{"formula": "LiTi4N4", "sg": "I4/m", "xc": "r2SCAN meta-GGA", "density [g cm⁻³]": 4.46, "ΔE vs. competing phases [meV atom⁻¹]": 54, "atomisation energy per atom [eV/atom]": 6.06, "electronic DOS g(E_F) [per eV per atom]": 0.35}
{"formula": "RhGe on ZnO(10-10)", "xc": "r2SCAN with HSE06 band edges", "remark": "this method failed its lab check", "n-type barrier height [eV]": -0.01, "p-type barrier height [eV]": 2.51}
{"formula": "Ba2Cd2P2O", "sg": "I4/mmm", "case": "on the lattice of Ba2Sr2P2O", "xc": "GGA-PBEsol", "density of states N(E) averaged over approximately E_F ± 0.2 eV [states/eV per atom]": 0.279}
{"formula": "CuMn2(PO4)2", "sg": "P-1", "xc": "r2SCAN+U", "conduction-band density-of-states effective mass [m0]": 8.4, "conduction band effective density of states N_c at 300 K [per cm³]": 6.1e+20, "energy difference from the first conduction band to the next with the same spin [eV]": 3.15, "spin splitting between the conduction band edges [eV]": 2.83, "hole effective mass m_h* [m0]": 2.6, "density-of-states mass m_d* for holes [m0]": 2.9}
{"formula": "Hf2SnSSe5", "sg": "P3m1", "case": "neutral vacant selenium site (site 3 of 5), supercell of 36 atoms", "xc": "DD-r2SCANH", "calculated widest band gap in the vicinity of the Fermi level [eV]": 0.974, "calculated HOMO-LUMO energy gap ΔE_HL [eV]": 0.974}
{"formula": "Ge2SiN4", "sg": "Imma", "case": "-0.75% (001) biaxial strain", "xc": "r2SCAN meta-GGA", "maximum first-shell bond length around silicon [Å]": 1.904, "strain along the (001) plane normal [%]": 0.606}
{"formula": "Ag5(PO4)Se", "sg": "P4/nmm", "case": "vacant selenium site, under the most favorable growth conditions for the defect", "xc": "r2SCAN with HSE06 band edges", "remark": "further charges may be stable", "E_form at the VBM (q = 0) [eV]": 0.90}
{"formula": "LaCe3B24", "sg": "P4/mmm", "xc": "r2SCAN meta-GGA", "saturation magnetisation μ_0M_s [T]": 0.14}
{"formula": "gallium selenide (GaSe)", "sg": "P-6m2", "xc": "r2SCAN with spin–orbit coupling", "undoped electrical conductivity over relaxation time along the a axis at 900 K [×10¹⁸ per Ω m s]": 0.00086, "relaxation-time-normalized electrical conductivity of the undoped crystal parallel to the c axis at 900 K [×10¹⁸ per Ω m s]": 0.0016}
{"formula": "CaAuF5", "sg": "P-1", "xc": "GGA-PBEsol", "remark": "without LO-TO splitting", "top zone-centre optical mode [cm-1]": 598}
{"formula": "V3GeN", "sg": "Cmcm", "xc": "r2SCAN meta-GGA", "color coordinate L*": 81, "redness (a*)": 1, "b* value": 7, "CIELAB chroma C*": 7}
{"formula": "Cs2La2HfSe6", "sg": "C2/m", "xc": "HSE06 hybrid DFT", "calculated minimum direct band gap [eV]": 2.83, "calculated fundamental gap including spin–orbit effects [eV]": 2.50, "calculated lowest direct bandgap including spin-orbit interaction [eV]": 2.81}
{"formula": "W2Al5", "sg": "P4/mbm", "xc": "r2SCAN meta-GGA", "bare Drude plasma energy [eV]": 2.94, "lowest principal unscreened plasma frequency [eV]": 2.85, "lowest plasmon frequency [eV]": 18.61, "quasi-static Q_LSPR (−ε_1/ε_2) at 633 nm": 0.12, "solar absorptivity of the opaque material [%]": 43, "visible light transmittance of a 10 nm film [%]": 28}
{"formula": "Zn4P6ON12", "sg": "I-43m", "case": "nitrogen on the zinc site", "xc": "r2SCAN with HSE06 band edges", "zero-phonon energy for electron capture at a centre of charge 0 [eV]": 2.61, "structural relaxation energy after a defect of charge 0 captures an electron [eV]": 1.44, "PL band maximum ħω_max for radiative capture of a CBM electron in charge state 0 [eV]": 1.18, "emission bandwidth at 300 K for electron capture by a center of charge 0 [eV]": 0.75}
{"formula": "MgTiO3 (01-12) grown on MgAl2O4 (111)", "xc": "r2SCAN+rVV10", "work of separation [J/m²]": 2.55, "shortest nearest-neighbour distance across the interface [Å]": 1.89, "dipole-induced potential shift at the interface [eV]": 2.14}
{"formula": "TlInCr2O8", "sg": "P-3m1", "xc": "r2SCAN meta-GGA", "mean Bader charge on thallium atoms [e]": 0.92, "mean Bader charge on indium atoms [e]": 2.14, "mean Bader charge on chromium atoms [e]": 2.22, "mean Bader charge on oxygen atoms [e]": -0.94}
{"formula": "Rb2FeO4", "sg": "Pnma", "xc": "r2SCAN+U shifted to the HSE06 gap", "static index of refraction (electronic only)": 1.87, "ε_inf": 3.49, "RI at 589 nm": 1.94, "long-wavelength birefringence": 0.022, "birefringence at 589 nm": 0.025, "V-number": 15}
{"formula": "C26H30O10", "sg": "P-1", "xc": "r2SCAN+rVV10", "number of 2p electrons per carbon atom in filled states": 2.7, "normalized first moment of the occupied C 2p projected density of states about the VBM [eV]": -5.57, "number of 1s electrons per hydrogen atom in filled states": 0.7, "normalized first moment of the occupied H 1s projected density of states about the VBM [eV]": -5.65, "number of 2p electrons per oxygen atom in filled states": 4.3, "normalized first moment of the occupied O 2p projected density of states about the VBM [eV]": -4.57}
{"formula": "bismuth triiodide (BiI3)", "sg": "P-31m", "case": "lithium interstitial defect, in equilibrium with the host's decomposition products", "xc": "r2SCAN+rVV10 with HSE06 band edges", "remark": "further charges may be stable", "E_form at the VBM (q = +1) [eV]": -1.49}
{"formula": "Si3C", "sg": "P-4m2", "xc": "r2SCAN meta-GGA", "shear modulus μ [GPa]": 97.5, "Young modulus [GPa]": 235, "ν": 0.20, "density [g cm⁻³]": 2.72, "modulus of hydrostatic compression [GPa]": 131, "universal anisotropy index (5G_V/G_R + K_V/K_R − 6)": 0.25}
{"formula": "U4Ir7Be6", "sg": "Im-3m", "xc": "r2SCAN meta-GGA", "formation energy [eV/atom]": -0.5}
{"formula": "MgVO2", "sg": "R-3m", "case": "(10-14) surface, ending in MgVO2 over MgVO2, from the bulk band edges", "xc": "HSE06 hybrid DFT", "CBM depth below vacuum [eV]": -0.5}
{"formula": "Al2TaC3", "sg": "P-3m1", "case": "+2% (10-10) biaxial strain", "xc": "r2SCAN meta-GGA", "wavenumber of the lowest-lying optical phonon at the Brillouin zone centre (negative if imaginary) [cm-1]": -49.17}
{"formula": "lead diselenide (PbSe2)", "sg": "I4/mcm", "case": "uniaxial strain ∥ [100]: -0.75%", "xc": "r2SCAN meta-GGA", "strain energy [meV atom⁻¹]": 0.114, "uniaxial normal stress (compression negative) [GPa]": -0.195}
{"formula": "Rb6Ti2O7", "sg": "P21/c", "xc": "r2SCAN meta-GGA", "E_above_hull [meV atom⁻¹]": 0.0, "atomisation energy per atom [eV/atom]": 4.64, "density [g cm⁻³]": 3.75}
{"formula": "LaPdCuZn", "sg": "R3m", "case": "-2.4% (11-20) biaxial strain", "xc": "HSE06 hybrid DFT", "density of states N(E) averaged over approximately E_F ± 0.2 eV [states/eV per atom]": 0.454, "mean Fermi velocity ⟨v_F⟩ [10⁵ m/s]": 6.111, "average in-plane normal stress (+ tensile, − compressive) [GPa]": -3.170}
{"formula": "RbBa2(N3)5", "sg": "P2/c", "xc": "r2SCAN with spin–orbit coupling", "valence-band spin splitting [meV]": 0.00, "valence-band spin-splitting strength α_v [eV Å]": 0.00, "spin-orbit-induced spin splitting in the conduction band [meV]": 0.00, "spin-splitting strength α in the conduction band [eV Å]": 0.00}
{"formula": "Sr4Fe3O10", "sg": "I4/mmm", "xc": "r2SCAN+U", "Im ε_inter at ħω = 0.5 eV": 5.4, "Im ε_inter at ħω = 0.75 eV": 6.7, "Im ε_inter at ħω = 1 eV": 8.6, "Im ε_inter at ħω = 1.25 eV": 7.4, "Im ε_inter at ħω = 1.5 eV": 5.4, "Im ε_inter at ħω = 2 eV": 3.3}
{"formula": "fluorite calcium fluoride", "case": "uniaxial strain ∥ [111]: -2.25%", "experiment": "unstrained CaF2 (Fm-3m): thermal conductivity = 10.1 W/(m K) (300 K); unstrained CaF2 (cubic, Fm-3m): thermal conductivity = 10 W/(m K); unstrained CaF2 (fluorite, Fm-3m): thermal conductivity = 9.71 W/(m K)", "xc": "r2SCAN meta-GGA", "wavenumber of the lowest-lying optical phonon at the Brillouin zone centre (negative if imaginary) [cm-1]": 268.1, "lattice thermal conductivity at 300 K, averaged over x, y and z [W/m·K]": 12.66, "lattice thermal conductivity perpendicular to the c axis at 300 K [W/m·K]": 12.04, "κ_L along the c axis at 300 K [W/m·K]": 13.89, "directionally averaged lattice thermal conductivity at 300 K without isotope scattering [W/m·K]": 12.75}
{"formula": "Ni5Zn2AlB2", "sg": "P4/mbm", "xc": "r2SCAN meta-GGA", "electric field gradient V_zz at Zn [×10²¹ V/m²]": -0.72, "asymmetry parameter η of the Zn EFG tensor": 0.76, "Zn quadrupolar coupling magnitude [MHz]": 2.12, "highest ν_NQR(Zn) [MHz]": 0.584, "electric field gradient V_zz at Al [×10²¹ V/m²]": 0.07, "asymmetry parameter η of the Al EFG tensor": 0.00}
{"formula": "Y4Ir3Pd", "sg": "P4/mmm", "xc": "r2SCAN meta-GGA", "width of the hyperbolic region [eV]": 0.00, "⟨ε_2^inter⟩ (800–2500 nm)": 42}
{"formula": "TiCo2NiSi5", "sg": "P3m1", "case": "uniaxial strain ∥ [11-20]: +1.6%", "xc": "MACE-MPA-0 (machine-learned potential)", "strain energy [meV atom⁻¹]": 1.761, "uniaxial normal stress (compression negative) [GPa]": 2.595}